| crystal | symmetry | system | theory | mean coefficient of linear thermal expansion at T = 300 K [ppm/K] | Grüneisen γ(300 K) | heat capacity C_p at 300 K [J/(mol K)] | absolute entropy at 298.15 K [J/(mol K)] | lab value |
|---|---|---|---|---|---|---|---|---|
| C₃Hf₄N | Pm3̄m, #221 | - | PET-OMAD-S (machine-learned potential) | 6.305 | 1.721 | 154.48 | 165.36 | - |
| Pt₆ZnSn intermetallic | Fm3̄m, #225 | - | PBEsol | 10.26 | 2.747 | 202.00 | 328.16 | - |
| ZrTiN2 | P4/mmm | - | PBEsol | 6.843 | 1.873 | 79.08 | 71.24 | - |
| diamond-cubic Ge | Fd-3m | at 1.5 GPa | PET-OMAD-S (machine-learned potential) | 4.910 | 0.610 | 23.14 | 32.51 | Ge (Fd-3m) at ambient pressure: Grüneisen parameter 0.72 (at normal volume (V/V0 = 1)), standard entropy 31.09 J/(mol K) (298.15 K, evaluated compilation); Ge (diamond, Fd-3m) at ambient pressure: linear thermal expansion coefficient 5.8 10⁻⁶/K, heat capacity 23.4 J/(mol K) (298 K) |
| ClCu₂I | P4̄m2, #115 | - | PBEsol | 13.04 | 1.152 | 97.48 | 171.80 | - |
| rock salt PbSe | Fm3̄m, #225 | at 2 GPa | PBE | 16.99 | 2.004 | 50.62 | 100.34 | PbSe (Fm-3m) at ambient pressure: heat capacity 50.2 J/(mol K), standard entropy 102.5 J/(mol K) (298.15 K, evaluated compilation); PbSe (NaCl type, Fm-3m) at ambient pressure: Grüneisen parameter 1.65; PbSe (cubic, Fm-3m) at ambient pressure: linear thermal expansion coefficient 19.4 10⁻⁶/K (300 K) |
| B2 AgMg | Pm3̄m, #221 | at 5 GPa | PBEsol | 15.16 | 1.851 | 48.24 | 70.30 | AgMg (Pm-3m) at ambient pressure: heat capacity 50.2 J/(mol K) (298 K); AgMg (Pm-3m) at ambient pressure: linear thermal expansion coefficient 21 10⁻⁶/K (293 K) |
| vanadium molybdenum boride V₂MoB₆ | R3̄m, #166 | - | PBEsol | 6.348 | 1.764 | 144.99 | 111.78 | - |
| barium calcium sulfide BaCa₃S₄ | Pm3̄m, #221 | - | PBEsol | 14.72 | 1.599 | 192.00 | 263.60 | - |
| Nb | Im3̄m, #229 | - | PBE | 7.760 | 1.785 | 25.23 | 36.14 | linear thermal expansion coefficient 7.2 10⁻⁶/K, Grüneisen parameter 1.7, heat capacity 24.2 J/(mol K) (273 to 373 K, mean over range), standard entropy 36.5 J/(mol K) (298 K) |
| B1 PbS | - | - | PBEsol | 18.43 | 2.136 | 50.00 | 88.46 | linear thermal expansion coefficient 20.27 10⁻⁶/K (rock salt), Grüneisen parameter 2 (NaCl type), heat capacity 50.2 J/(mol K) (galena, 282 K), standard entropy 91.3 J/(mol K) (cubic, 298 K) |
| cubic BAs | F-43m | - | PBEsol | 3.895 | 0.789 | 34.36 | 31.26 | linear thermal expansion coefficient 3.6 10⁻⁶/K (zincblende), Grüneisen parameter 0.82 (295 K, from measured expansion), heat capacity 32.382 J/(mol K) (298.15 K), standard entropy 31.5 J/(mol K) (298 K) |